Simulation summary

Task: estimate the r²SCAN+SOC result for C12H12N2O6 (P-1, no. 2).
Answer: VB spin splitting 0.00 meV, spin-splitting coefficient αVB 0.00 eV Å, conduction-band spin splitting Δc 0.00 meV and k-linear conduction-band spin-splitting coefficient 0.00 eV Å

Task: estimate the rVV10 result for TaCu3 (Pm-3m, no. 221).
Answer: wavenumber of the lowest-lying optical phonon at the Brillouin zone centre (negative if imaginary) 106.8 cm-1

Q: What does DFT (r2SCAN) give for SrLaAuSi3 (Fmmm)?
A: The dip position in the reflection spectrum is 650 nm and the reflectance R(λ_dip) is 41 %.

Q: What does DFT (r2SCAN) give for α-SnS (Pnma, no. 62) (-1% axial strain in the [001] direction)?
A: The elastic strain energy is 0.119 meV/atom and the stress along the uniaxial loading direction (positive for tension) is -0.160 GPa.

Q: What does r²SCAN with HSE06 band edges give for SiO2 with an AlMg metal gate (remark: a learned potential made the glass; doubtful)?
A: The ΦBp is 5.68 eV.

Task: estimate the r²SCAN+rVV10 with HSE06 band edges result for a Nb-on-Cu antisite (Nb_Cu) in Cu6NbVTe8 (P-42m, no. 111) (2e (0.5, 0, 0)) (remark: further charges may be stable).
Answer: (0/+1) CTL above the VBM 0.55 eV, (0/+1) CTL below the CBM 0.81 eV, (-1/0) CTL above the VBM 1.16 eV and (-1/0) CTL below the CBM 0.19 eV

Q: What does HSE06+SOC give for InGaP (In content 50%)/In0.25Al0.75As0.25P0.75, (001) orientation, at the in-plane lattice constant of GaAs?
A: The conduction band offset (In0.25Al0.75As0.25P0.75 relative to In0.5Ga0.5P) is -0.162 eV, the valence band offset (In0.5Ga0.5P relative to In0.25Al0.75As0.25P0.75) is 0.220 eV, the computed Eg(In0.5Ga0.5P) is 1.94 eV and the computed Eg(In0.25Al0.75As0.25P0.75) is 2.00 eV.

Q: What does r²SCAN, from the Fermi surface give for Ta3NbC4 (Cmmm, no. 65)?
A: The average Drude plasma frequency is 7.29 eV.

Q: What does DFT (r2SCAN) give for Y2Ni16Al (R3m, no. 160)?
A: The volume scaling exponent of the magnetic moment is 1.70 and the hydrostatic bulk modulus is 172 GPa.

Task: estimate the r²SCAN+U+rVV10 result for Cs2TlMnBr6 (Fm-3m).
Answer: Tl-6s N(EF) per eV per Tl atom 0.48, Tl-6p N(EF) per eV per Tl atom 0.023, Mn-3d N(EF) per eV per Mn atom 0.14 and Br-4p N(EF) per eV per Br atom 0.15

Task: estimate the AK13 result for ZnWSe4 (Cc).
Answer: electron effective mass 0.73 m0

Q: What does HSE06+SOC give for conduction electrons in CdIn2GeN4 (I-42m, no. 121)?
A: The (S²σ/τ)_max at T = 300 K is 1.3 ×10¹⁰ W/(m K² s), the (S²σ/τ)_max at T = 600 K is 3.6 ×10¹⁰ W/(m K² s) and the (S²σ/τ)_max at T = 900 K is 6.6 ×10¹⁰ W/(m K² s).

Q: What does DFT (r2SCAN) give for La3NpP2N8 (P-3m1, no. 164)?
A: The energy above the convex hull is 26 meV/atom, the E_coh is 5.76 eV per atom, the calculated density is 7.05 g/cm3 and the formation enthalpy with spin-orbit coupling is -1.390 eV per atom.

Task: estimate the r²SCAN+U result for CsFeBP2O8(OH) (P2_1/c, no. 14).
Answer: average volume per atom 13 Å^3/atom
In experiments on it, the volume is 12.82 Å³/atom (293 K, diffraction).

Q: What does PBEsol+DMFT give for Fe13Ge3 (Pm-3m, no. 221)?
A: The maximum long-time d-shell magnetic moment in the paramagnetic phase is 2.313 μB and the max. instantaneous d moment is 2.575 μB.

Q: What does DFT (r2SCAN) give for Ca3CuRhO6 (C2/c, no. 15) (evaluated at temperature T = 600 K)?
A: The phonon frequency at which cumulative κ_lat reaches 50% of the total is 71 cm-1 and the phonon frequency at which cumulative κ_lat reaches 90% of the total is 240 cm-1.